Calculated properties

| crystal | space group | system | functional | result | expt. |
|---|---|---|---|---|---|
| monoclinic Pb6As2PI3 | C2/m | - | r2SCAN+rVV10 | energy above hull (E_hull) 0.0 meV/atom; energy of cohesion 3.08 eV per atom; DOS at E_F 0.03 per eV per atom; bare Sommerfeld coefficient 0.7 mJ/(mol K²); ρ_calc 7.77 g/cm^3; formation energy with SOC -0.277 eV per atom | - |
| Ti2MnIr | Fm-3m | - | r²SCAN | energy above hull (E_hull) 0.0 meV/atom; energy of cohesion 5.61 eV per atom; DOS at E_F 0.20 per eV per atom; bare Sommerfeld coefficient 1.88 mJ/(mol K²); ρ_calc 10.22 g/cm^3; formation energy with SOC -0.685 eV per atom | - |
| CrSe2 | R3m | - | r2SCAN+rVV10 | heat capacity at 50 K and constant volume 17.7 J/(mol K); heat capacity at 100 K and constant volume 42.9 J/(mol K); heat capacity at 200 K and constant volume 63.3 J/(mol K); heat capacity at 298 K and constant volume 69.3 J/(mol K); heat capacity at 600 K and constant volume 73.2 J/(mol K); heat capacity at 1000 K and constant volume 74.4 J/(mol K) | - |
| rhombohedral KSb(PO4)2 | R-3 | - | r²SCAN | heat capacity at 50 K and constant volume 38 J/(mol K); heat capacity at 100 K and constant volume 88 J/(mol K); heat capacity at 200 K and constant volume 156 J/(mol K); heat capacity at 298 K and constant volume 198 J/(mol K); heat capacity at 600 K and constant volume 259 J/(mol K); heat capacity at 1000 K and constant volume 283 J/(mol K) | - |
| trigonal Rb2LiRhBr6 | P-3m1 | - | r2SCAN+rVV10 | 50 K vibrational entropy 91 J/(mol K); 100 K vibrational entropy 201 J/(mol K); 200 K vibrational entropy 348 J/(mol K); 298 K vibrational entropy 442 J/(mol K); 600 K vibrational entropy 613 J/(mol K); 1000 K vibrational entropy 739 J/(mol K) | - |
| CaIrO3 | Cmcm | - | r²SCAN | average atomic volume at 300 K 11.42 Å³/atom; mass density at 300 K 8.15 g/cm^3; bulk modulus without zero-point or thermal effects 177 GPa; bulk modulus of elasticity at 0 K 172 GPa; bulk modulus of elasticity at 300 K 169 GPa; constant-pressure heat capacity at 300 K 99.0 J/(mol K) | volume 11.29 Å³/atom (2 K, diffraction), bulk modulus 181 GPa (single crystal, single-crystal compression to 8 GPa) |
| monoclinic LiAuF4 | C2/c | - | r²SCAN | heat capacity at 50 K and constant volume 29.4 J/(mol K); heat capacity at 100 K and constant volume 61.2 J/(mol K); heat capacity at 200 K and constant volume 103.2 J/(mol K); heat capacity at 298 K and constant volume 123.0 J/(mol K); heat capacity at 600 K and constant volume 141.6 J/(mol K); heat capacity at 1000 K and constant volume 146.4 J/(mol K) | - |
| tetragonal La4Pd3Te8 | P-4m2 | - | r2SCAN+rVV10 | energy above hull (E_hull) 63 meV/atom; energy of cohesion 4.68 eV per atom; DOS at E_F 0.14 per eV per atom; bare Sommerfeld coefficient 5.1 mJ/(mol K²); ρ_calc 7.75 g/cm^3; formation energy with SOC -1.318 eV per atom | - |
| CoFe | C2/m | - | PBEsol+DMFT | Sommerfeld coefficient 15.562 mJ/(mol K²) | - |
| rhombohedral V2CAs2 | R-3m | (0001) biaxial strain, ε = +0.75% | PBEsol+DMFT | Sommerfeld coefficient 9.560 mJ/(mol K²) | - |
| monoclinic CrV2Se6 | C2/m | - | r2SCAN+rVV10 | energy above hull (E_hull) 35 meV/atom; energy of cohesion 4.09 eV per atom; DOS at E_F 0.35 per eV per atom; bare Sommerfeld coefficient 7.38 mJ/(mol K²); ρ_calc 5.56 g/cm^3 | - |
| hexagonal Cu3Al | P63/mmc | - | PET-OMAD-S (machine-learned potential) | minimum optical phonon frequency ω_min at the Γ point (imaginary modes negative) 110.5 cm⁻¹; mean linear expansion coefficient α at 300 K 19.77 10⁻⁶/K; CTE perpendicular to c at 300 K 21.57 10⁻⁶/K; linear expansion coefficient α_∥c at 300 K 16.19 10⁻⁶/K; average Grüneisen parameter at 300 K 2.428; C_p(300 K) 97.08 J/(mol K) | Cu3Al (phase not stated): heat capacity 96.4 J/(mol K) (298 K) |